Simulation summary

* cubic Bi1 Rh1 Se1 (P2_13, cubic): DFT-HSE06 calculated minimum direct energy gap 1.02 eV, calculated electronic band gap Eg with SOC included 0.55 eV, calculated minimum direct band gap with spin-orbit coupling 0.93 eV
* rhombohedral Hf1 Sn4 V6 (R-3m, rhombohedral): DFT-r2SCAN plasma frequency ωp 2.20 eV, √⟨v_F²⟩ 2.75 ×10⁵ m/s, product of resistivity and mean free path 30.0 ×10⁻¹⁶ Ω m², minimum plasma frequency 1.57 eV, maximum plasma frequency 2.45 eV, product of resistivity and electron mean free path along the most favourable axis 24.7 ×10⁻¹⁶ Ω m²
* monoclinic Ba1 Hf3 S8 Sr1 (Cm, monoclinic): DFT (LDA) (remark: doubtful) CBM effective mass 0.64 mₑ
* orthorhombic Mg3 Rh3 Sc1 (Cmmm, orthorhombic): DFT-r2SCAN imaginary dielectric function ε2 (interband only) at 3 eV 10, imaginary dielectric function ε2 (interband only) at 5 eV 6.7
* PtNi6Ge (P-6m2), spins ferromagnetic: DFT-PBEsol unit-cell parameter a 5.025 angstrom, c-axis length 4.140 angstrom, volumetric mass density 11.37 g/cc, mean nearest-neighbour (NN) spacing 2.488 angstrom
* trigonal Ag2 Cl8 Ni1 Rb3 (P-3m1, trigonal): r²SCAN+U+rVV10 formation enthalpy -1.32 eV per atom
* orthorhombic bismuth indate (Pna2_1, orthorhombic): DFT-r2SCAN V/N 14.2 Å³ per atom; vs measured: volume = 13.99 Å³/atom (diffraction)
* monoclinic Al1 Ga2 Mn1 Se6 (C2/c, monoclinic): DFT-r2SCAN Mn-3d N(EF) per eV per Mn atom 0.43, Ga-4s N(EF) per eV per Ga atom 0.008, Ga-4p N(EF) per eV per Ga atom 0.025, Al-3p N(EF) per eV per Al atom 0.016, Se-4p N(EF) per eV per Se atom 0.26
* Mn2CrSbO6 (P21/c), (101) surface, ending in O over O and O, from the bulk band edges: DFT-HSE06 E_vac − E_CBM 3.16 eV
* tetragonal Hg1 Sn1 Te4 Tl2 (I-42m, tetragonal), neutral tellurium vacancy defect: r²SCAN+rVV10 change in net magnetic moment per vacancy 0.00 μ_B
* Ca7LaCo8N8 (P-4m2): DFT-r2SCAN volumetric mass density 4.59 g/cc, E_hull (compound itself excluded from the hull) 24 meV atom⁻¹, cohesive energy of the solid 4.67 eV per atom, D(EF) 0.28 per eV per atom
* orthorhombic Ge1 Pd1 Y1 (Pnma, orthorhombic): DFT-r2SCAN −ΔE_rxn for N2 uptake 3.60 eV per molecule, first-step N2 uptake by mass 1.3 %
* monoclinic S2 Te1 Zn3 (Cc, monoclinic), at 300 K: DFT-r2SCAN size of cubic forces relative to harmonic forces in per cent for classical thermal motion 21, Γ_4ph as a percentage of Γ_total for heat-carrying phonons 17, percentage contribution of tunneling to thermal conductivity 1
* monoclinic Np1 O4 Rb3 (P2/c, monoclinic): DFT-r2SCAN Np–O nearest-neighbor distance 2.05 angstrom, Rb–O nearest-neighbor distance 2.71 angstrom
* MgHf2In (P4/mmm): DFT-r2SCAN calculated band gap Eg 0.00 eV
* orthorhombic germanium disulphide (Fdd2, orthorhombic), +0.8% uniaxial strain along [010]: DFT-HSE06 V/N 29.1 Å³ per atom; vs measured: unstrained GeS2 (Fdd2): volume = 24.82 Å³/atom (diffraction)
* Ag2GaAlTe4 (I-4): HSE06 + SOC relaxation-time-normalized electrical conductivity of the undoped crystal at 900 K 0.00038 ×10¹⁸ per Ω m s
* La3GaO (P4/mmm): DFT-r2SCAN volume-normalized absorption cross section of a small nanosphere in water (400–700 nm) 21 μm²/μm³, volume-normalized absorption cross section of a small nanosphere in water (700–1350 nm) 5.2 μm²/μm³
* cubic Ca1 Ir4 Sr1 (F-43m, cubic), 193Ir Mössbauer resonance: DFT-r2SCAN iridium isomer shift referenced to metallic iridium 1.27 mm/s
* monoclinic Ba1 Pb1 Se4 Sn2 (P2/m, monoclinic): r²SCAN+rVV10 ΔE(VB1–VB2) 0.90 eV
* orthorhombic magnesium tetraboride (Pnma, orthorhombic): derived from AMSET without the carriers' screening of phonons (r²SCAN's bands fitted to HSE06's, with spin-orbit coupling), and from the phonons' Boltzmann equation (r²SCAN) p-type zT_max at 600 K with κ_lat extrapolated from 300 K 0.067
* tetragonal F5 Hf1 K1 O1 Rb2 (I4mm, tetragonal): r²SCAN + SOC hole-band spin splitting 0.00 meV, conduction band spin-splitting energy 0.00 meV
* cubic Mg4 S1 Se3 (P-43m, cubic): r²SCAN+rVV10 formation enthalpy -1.50 eV per atom
* Ni12SnB5 (Immm): DFT-r2SCAN imaginary dielectric function ε2 (interband only) at 3 eV 9.4, imaginary dielectric function ε2 (interband only) at 5 eV 7.7
* CH3N5OZn (Pbcm), (100) surface, ending in H over O, from the bulk band edges: DFT-HSE06 E_vac − E_CBM 0.72 eV
* trigonal strontium digermanide, electron transport: r²SCAN + SOC (remark: The undoped crystal's own electrons and holes change the coefficient by 10 μV/K or more up to 10²¹ per cm³ at 300 K, up to 10²¹ at 600 K and up to 10²¹ at 900 K, and the second set's often at heavier doping and lower temperature too. Those values hang on the overlap, and on giving electrons and holes the same relaxation time. r2SCAN can close a real gap. HSE06 gives these bands no gap) thermoelectric power (TEP) at 900 K with doping of 1e+18 per cubic centimetre -41 μV K⁻¹, thermoelectric power (TEP) at 900 K with doping of 1e+19 per cubic centimetre -42 μV K⁻¹, thermoelectric power (TEP) at 900 K with doping of 1e+20 per cubic centimetre -51 μV K⁻¹, thermoelectric power (TEP) at 900 K with doping of 1e+21 per cubic centimetre -80 μV K⁻¹
* orthorhombic Ag3 Pd1 Sr2 (Pmm2, orthorhombic): DFT-r2SCAN ρλ along the worst axis 27.2 ×10⁻¹⁶ Ω m²
* rhombohedral K3 Np1 S8 Y3 (R-3m, rhombohedral): r²SCAN+rVV10 absolute value of the spin moment μS at the Np site (SOC included) 2.78 μ_B
* trigonal Li4 N19 Sc7 Zr10 (P3m1, trigonal): DFT-r2SCAN rigidity modulus 151 GPa, tensile modulus 362 GPa
* monoclinic Cu2 Sn2 Sr1 (C2/m, monoclinic): PBEsol + SOC resistivity temperature coefficient α at 300 K 0.35 % per K, 77 K resistivity 3.5 uOhm cm, 8 nm wire resistivity at 300 K along the best of three axes 28 uOhm cm, electronic mean free path λ at T = 300 K weighted by contribution to the current 9.3 nm, Drude momentum relaxation time at 300 K 12 fs, electronic thermal conductivity LσT at 300 K (Wiedemann–Franz) 42 W/m·K
* rhombohedral I5 Li1 Rb4 (R-3m, rhombohedral): r²SCAN+rVV10 formation enthalpy -1.61 eV per atom
* Tutton's salt Cs2Ni(SO4)2·6H2O: r²SCAN+U V/N 11.5 Å³ per atom